First-principles data

ZrSi2-type HfGe2 / r2SCAN / dν/dP of the highest-wavenumber mode: 3.8 cm-1/GPa / −∂ln ν/∂ln V for the topmost phonon mode: 1.89 / minimum mode Grüneisen parameter γ_min (ω ≥ 50 cm-1): 1.24 / bulk modulus: 120 GPa
MnP-type RuP / r2SCAN / dν/dP of the highest-wavenumber mode: 1.2 cm-1/GPa / −∂ln ν/∂ln V for the topmost phonon mode: 0.53 / bulk modulus: 204 GPa
orthorhombic LaCrO3 / r2SCAN+U / dν/dP of the highest-wavenumber mode: 6.8 cm-1/GPa / −∂ln ν/∂ln V for the topmost phonon mode: 1.72 / minimum mode Grüneisen parameter γ_min (ω ≥ 50 cm-1): -3.5 / bulk modulus: 185 GPa; vs experiment: bulk modulus = 188 GPa (high-pressure neutron powder diffraction at room temperature)
intermetallic Mn2Co3Ga (P-3m1, #164) / r2SCAN / dν/dP of the highest-wavenumber mode: 2.6 cm-1/GPa / −∂ln ν/∂ln V for the topmost phonon mode: 1.61 / minimum mode Grüneisen parameter γ_min (ω ≥ 50 cm-1): 1.4 / bulk modulus: 176 GPa
MnCoRhGe (manganese cobalt rhodium germanide) (F-43m, #216) / r2SCAN / dν/dP of the highest-wavenumber mode: 2.5 cm-1/GPa / −∂ln ν/∂ln V for the topmost phonon mode: 1.88 / minimum mode Grüneisen parameter γ_min (ω ≥ 50 cm-1): 1.88 / bulk modulus: 197 GPa
SrCu6P2 (strontium copper phosphide) (P4/mmm, #123) / r2SCAN (remark: In frozen waves, with the same functional and other k-points, the mode nearest to the one at 267 cm⁻¹ lies at 254, so that frequency is doubtful) / dν/dP of the highest-wavenumber mode: 4.5 cm-1/GPa / −∂ln ν/∂ln V for the topmost phonon mode: 1.14 / minimum mode Grüneisen parameter γ_min (ω ≥ 50 cm-1): 0.74 / bulk modulus: 83 GPa
BaLaAlO4 (barium lanthanum aluminum oxide) (P2_12_12_1, #19) / r2SCAN / dν/dP of the highest-wavenumber mode: 6.4 cm-1/GPa / −∂ln ν/∂ln V for the topmost phonon mode: 0.91 / minimum mode Grüneisen parameter γ_min (ω ≥ 50 cm-1): 0.34 / bulk modulus: 113 GPa
SrNiSn3 (I4mm) / r2SCAN / dν/dP of the highest-wavenumber mode: 7.1 cm-1/GPa / −∂ln ν/∂ln V for the topmost phonon mode: 2.13 / minimum mode Grüneisen parameter γ_min (ω ≥ 50 cm-1): 1.2 / bulk modulus: 65 GPa